First-principles data

r2SCAN predicts that Pd₄Tm₃Ge₄ (#71) has a bulk modulus B0 of 128 GPa. GFN1-xTB (tight binding) predicts that SnPbGe3Si3 (Pm) has a lowest Γ-point phonon frequency excluding acoustic modes (imaginary reported as negative) of -26.67 1/cm. PET-MAD-S 1.6 (machine-learned potential) predicts that Zr₃SSe₂Te₃ (#156) (remark: doubtful: it includes the strain energy of another functional's geometry) has a heat of formation of -1.37 eV per atom. r2SCAN gives RhNi₂Co (#139) a Bader partial charge averaged over Co sites of 0.33 e, a Bader partial charge averaged over Ni sites of 0.03 e and a Bader partial charge averaged over Rh sites of -0.39 e. r2SCAN+rVV10 gives the (111) facet of NbTi₅Te₂ (#115) a surface energy σ of 1.66 J/m^2. r2SCAN + spin-orbit coupling predicts that C10H8HgI2N2S2 (C2/c) has a spin splitting of the valence band of 0.00 meV, a linear-in-k valence-band spin-splitting parameter of 0.00 eV Å, a spin-orbit-induced spin splitting in the conduction band of 0.00 meV and a linear spin-splitting coefficient of the conduction band of 0.00 eV Å. r2SCAN predicts that Zn₄TiHf₃ (#123) has a density of states at the Fermi energy of 0.23 per eV per atom. r2SCAN with HSE06 band edges gives the point defect Hᵢ in PZT 80/20 (Pb₅Zr₄TiO₁₅) (#8) (growth conditions most conducive to defect formation) a formation energy in the +1 charge state with the Fermi level at the valence band maximum of -1.47 eV and a formation energy in the -1 charge state with the Fermi level at the valence band maximum of 4.81 eV. r2SCAN+D3(BJ) gives GaInCu₂Te₄ (#82) a calculated VBM–CBM gap of 0.60 eV. As measured, GaInCu2Te4 (alloy, I-42d) has a band gap of 1.27 eV (film, optical absorption). r2SCAN+rVV10 predicts that CsKBr2F2 (I4mm) has an effective mass of electrons in the (001) plane of 2.9 mₑ and a me* along c of 0.85 mₑ. r2SCAN+rVV10 predicts that SnCrSe₃ (#11) has a mean atoms-in-molecules (AIM) basin volume for Cr of 11.1 Å3, a mean atoms-in-molecules (AIM) basin volume for Sn of 19.6 Å3 and a mean atoms-in-molecules (AIM) basin volume for Se of 28.8 Å3. r2SCAN predicts that the 99Ru Mössbauer spectrum of Ru₃Sc₃Ge₂B (#189) has a Ru isomer shift δ (vs. Ru metal) of -0.30 mm/s, a quadrupolar coupling constant at the Ru nucleus of 0.38 mm/s, an EFG tensor eigenvalue Vzz for Ru of 4.89 ×10²¹ V/m² and a (Vxx − Vyy)/Vzz at the Ru site of 0.75. HSE06 + spin-orbit coupling gives electrons in Al₂CuAsSe₂ (#119) a maximum PF/τ at 300 K with a Seebeck coefficient of at least 100 μV/K in magnitude of 1.9 ×10¹⁰ W/(m K² s), a maximum PF/τ at 600 K with a Seebeck coefficient of at least 100 μV/K in magnitude of 9.4 ×10¹⁰ W/(m K² s) and a maximum PF/τ at 900 K with a Seebeck coefficient of at least 100 μV/K in magnitude of 34 ×10¹⁰ W/(m K² s). r2SCAN predicts that IrFeHf (#74) has a mean atoms-in-molecules (AIM) basin volume for Hf of 13.5 Å3, a mean atoms-in-molecules (AIM) basin volume for Fe of 12.1 Å3 and a mean atoms-in-molecules (AIM) basin volume for Ir of 21.2 Å3. r2SCAN gives Au₂CdF₈ (#124) an ion-clamped dielectric constant of 2.68, an ionic part of the relative permittivity of 2.03, a refractive index of 1.64, a birefringence Δn of 0.075, a reflectance in the transparent region below the gap of 0.058 and an electronic contribution to the polarizability of 14.6 Å³ per formula unit. HSEsol+SOC predicts that the (110) surface of La2Ni2Ga (Cmmm) (11.3 Å film) has a density of electronic states g(E) within roughly 0.2 eV on either side of the Fermi level of 0.502 states/eV per atom. r2SCAN predicts that BiSr₂F₈ (#71) has a Fermi-level DOS including spin-orbit effects of 0.26 per eV per atom. r2SCAN+rVV10 predicts that elemental antimony (Sb) (#141) has a mean atoms-in-molecules (AIM) basin volume for Sb of 28.6 Å3. r2SCAN gives Cu₂SbTe (#187) an EFG tensor eigenvalue Vzz for Cu of -1.05 ×10²¹ V/m², a (Vxx − Vyy)/Vzz at the Cu site of 0.00, a magnitude of the Cu quadrupole coupling constant of 5.59 MHz, a highest-frequency Cu NQR line of 2.80 MHz, an EFG tensor eigenvalue Vzz for Sb of 5.92 ×10²¹ V/m² and a (Vxx − Vyy)/Vzz at the Sb site of 0.00. G0W0 and the Bethe-Salpeter equation, for the lowest exciton, which may be dark or indirect predicts that Nb₂Cs₃AsSe₁₁ (#9) (cell and ions relaxed in r2SCAN+rVV10) (remark: estimated for the indirect exciton, with the direct one at 1.93 eV) has a calculated optical bandgap of 1.83 eV. r2SCAN+rVV10 shifted to the HSE06 gap predicts that Sn₅SrTe₆ (#12) has a long-wavelength limit of the optical refractive index n∞ of 5.19, an ion-clamped dielectric constant of 27.0, a n(589 nm) of 4.86, a Δn(λ → ∞) of 0.099, a birefringence at 589 nm of 1.614 and a direct absorption edge (α = 1 μm⁻¹) of 0.92 eV. r2SCAN+rVV10 gives I4/m Ti5Se4(110) on Pm-3m SrMg(110) a work of separation per unit area of 1.19 J/m^2, a shortest nearest-neighbour distance across the interface of 2.85 Å and a work function difference (Ti₅Se₄ minus SrMg) of 0.84 eV. r2SCAN predicts that MnW₃B₄ (#25) has a Fermi-level DOS including spin-orbit effects of 0.31 per eV per atom and an atomisation energy per atom including spin-orbit effects of 6.74 eV per atom. r2SCAN+rVV10 with HSE06 band edges gives interstitial H in Bi4Se3S3 (Pmc21) (in the growth that favours it most) a formation energy with the Fermi level at midgap of 0.62 eV. r2SCAN gives wurtzite-stannite HgCu₂GeS₄ (#31) a distance between the nearest germanium and sulfur atoms of 2.25 Å, a distance between the nearest copper and sulfur atoms of 2.29 Å and a distance between the nearest mercury and sulfur atoms of 2.55 Å. r2SCAN+rVV10 shifted to the HSE06 gap predicts that C16H12ClNO3 (P-1) has a n(589 nm) at 38° from c of 1.76, an index of refraction at 33° to the b-axis for a wavelength of 589 nm of 1.79 and a refractive index for 589 nm light polarised at an angle of 29° to the a-axis of 2.02. r2SCAN gives Au₈Ag₄Ba (#139) a barium 5d density of states at the Fermi energy per eV per barium atom of 0.28, a silver 4d density of states at the Fermi energy per eV per silver atom of 0.039 and a gold 5d density of states at the Fermi energy per eV per gold atom of 0.049. r2SCAN+rVV10 predicts that SiOS₃ (#144) has a modulus of rigidity (G) of 5 GPa and an E of 13 GPa. r2SCAN + spin-orbit coupling gives Ca₃SbAs (#59) (remark: The undoped crystal's own electrons and holes change the coefficient by 10 μV/K or more up to 10¹⁸ per cm³ at 900 K, and the second set's often at heavier doping and lower temperature too. Those values hang on the gap, and on giving electrons and holes the same relaxation time. r2SCAN usually makes a gap too narrow. HSE06 gives these bands a gap of 1.19 eV) a Seebeck coefficient at zero doping and T = 600 K of -90 μV/K and a Seebeck coefficient at zero doping and T = 900 K of -126 μV/K. r2SCAN gives CdGaIO6 (P-31c) an E above hull of 0.0 meV atom⁻¹, an E_coh per atom of 3.55 eV per atom, a calculated density of 6.17 g cm⁻³ and a SOC-corrected formation energy of -1.067 eV per atom. r2SCAN predicts that MgZn2-type Re₂Tm has an interband ε2 at 0.5 eV of 67, an interband ε2 at 0.75 eV of 64, an interband ε2 at 1 eV of 48, an interband ε2 at 1.25 eV of 46, an interband ε2 at 1.5 eV of 42 and an interband ε2 at 2 eV of 29. r2SCAN+rVV10 predicts that RbSeS₂ (#1) has an electron DOS mass mde of 1.4 mₑ, an effective conduction band density of states (300 K) of 4.2e+19 per cm³, an energy difference between the first and second conduction bands of 0.50 eV, a hole mass of 1.2 mₑ, a hole DOS effective mass of 2.7 mₑ and a Nv at 300 K of 1.1e+20 per cm³.